Simulation summary

When a neutral Rb vacancy in RbLiCl2 (space group P4/nmm) (32-atom cell, from the pure elements) is calculated with r²SCAN+rVV10 (remark: doubtful: it includes the strain energy of another functional's geometry), the defect formation enthalpy ΔH_f is 5.89 eV.
We ran r²SCAN+rVV10 on Ba₂Au₃InBi₄ (space group P4̄m2, #115) and found that its colour parameter L* is 76, its CIE 1976 a* coordinate is 2, its CIELAB yellow-blue coordinate b* is 1 and its chroma (C*_ab) is 2.
When WCo4Al (space group F-43m) is calculated with GGA-PBEsol, the mass density is 10.78 g cm⁻³, the mean nearest-neighbour (NN) spacing is 2.425 Å, the a-axis length is 6.505 Å and the avg. NN distance at the Co site (6 neighbors) is 2.300 Å.
We ran r²SCAN on Ta₆W₅Rh (space group Immm, #71) and found that its ε_1 at 633 nm is -4.5 and its ε_2 at 633 nm is 25.
When a random solid solution of Ag₀.₅Cu₀.₅GaO₂ (space group R3̄m, #166) is calculated with r²SCAN, the atomic volume is 11.4 Å^3/atom.
We ran r²SCAN on PaCu4Si3 (space group P4/mmm) and found that its ratio of absorption cross-section to particle volume for a small sphere suspended in water at wavelengths of 400 to 700 nm is 17 μm²/μm³ and its ratio of absorption cross-section to particle volume for a small sphere suspended in water at wavelengths of 700 to 1350 nm is 4.6 μm²/μm³.
We ran r²SCAN+rVV10 on C₁₃H₁₁CuN₃O₆ (space group P1̄, #2) and found that its density of states effective mass for electrons is 14 m_0, its N_c at 300 K is 1.4e+21 cm^-3, its spacing of the two lowest conduction bands in the spin channel of the CBM is 0.00 eV, its separation between E_c↑ and E_c↓ is 0.64 eV, its hole mass is 36 m_0 and its hole density-of-states effective mass is 9.8 m_0.
When alpha-molybdenum disilicide (space group I4/mmm, #139) is calculated with RPBE, the G (polycrystalline average) is 176 GPa, the Young's modulus (isotropic average) is 408 GPa, the aggregate Poisson's ratio is 0.159, the C11 is 383 GPa, the C12 is 107 GPa and the C13 is 84.9 GPa. When MoSi2 (I4/mmm) is measured, the shear modulus is 164.8 GPa (tetragonal, about 95% dense, 5.991 g/cc), the Young's modulus is 407 GPa (ceramic, 5% porosity), the Poisson's ratio is 0.17 (298 K, approximate value), the C11 is 417 GPa, the C12 is 104.2 GPa and the C13 is 87.5 GPa (C11b, single crystal, 0 K values).
We ran r²SCAN+rVV10 on ytterbium oxybromide (space group P4/nmm, #129) (300 K) and found that its phonon thermal conductivity is 5.9 W/(m K), its isotopically pure lattice thermal conductivity is 6.0 W/(m K), its lattice thermal conductivity at a grain size of 100 nm is 4.7 W/(m K), its lattice thermal diffusivity is 3.2 mm²/s, its volumetric heat capacity at constant volume is 1.86 MJ/(m³ K) and its mode-heat-capacity-weighted average anharmonic linewidth as a percentage of frequency is 1.7.
When C₉H₇FO (space group P1̄, #2) is calculated with r²SCAN+rVV10 shifted to the HSE06 gap, the energy at which direct absorption first reaches 1 per micrometre is 4.48 eV, the calculated optical absorption onset relative to E_g is 0.20 eV, the energy at which direct absorption first reaches 10 per micrometre is 4.85 eV, the absorption coefficient at 589 nm from direct transitions is 0.00 per μm and the maximum theoretical PV efficiency for a 0.5-micrometer-thick absorber (direct absorption only) is 0.0 %.
When La8Au2Ga (space group C2/m) is calculated with r²SCAN, the formation enthalpy is -0.46 eV per atom.
When carbon dioxide (space group P4₂/mnm, #136) is calculated with RPA@r²SCAN, the formation enthalpy is 0.22 eV per atom.
When ScZrTiIn (space group P4/nmm, #129) is calculated with r²SCAN, the net magnetization is 0.00 μB per atom.
We ran r²SCAN on Rh₃Bi₂S₂ (space group R3̄m, #166) (remark: metallic, and in good metals electrons carry most of the heat) and found that its bulk-to-shear modulus ratio is 2.72, its longitudinal wave speed c_L is 4.01 km/s, its transverse elastic wave velocity v_t is 1.99 km/s, its Debye sound velocity v_D is 2.23 km/s, its Debye temperature θ_D is 248 K and its minimum lattice thermal conductivity is 0.62 W/(m K). In the lab, Rh3Bi2S2 (low-temperature threefold monoclinic superstructure, C2/m) shows a Debye temperature of 209 K (single crystal, calorimetric, low-temperature specific heat).
We ran r²SCAN+rVV10 on LaScAs (space group P4/nmm, #129) and found that its avg. Bader charge (La) is 1.09 e, its avg. Bader charge (Sc) is 1.09 e and its avg. Bader charge (As) is -2.18 e.
When MgMnCr₂Se₆ (space group R3, #146) is calculated with r²SCAN, the logarithmic volume derivative of the magnetic moment is 0.72 and the K is 73.2 GPa.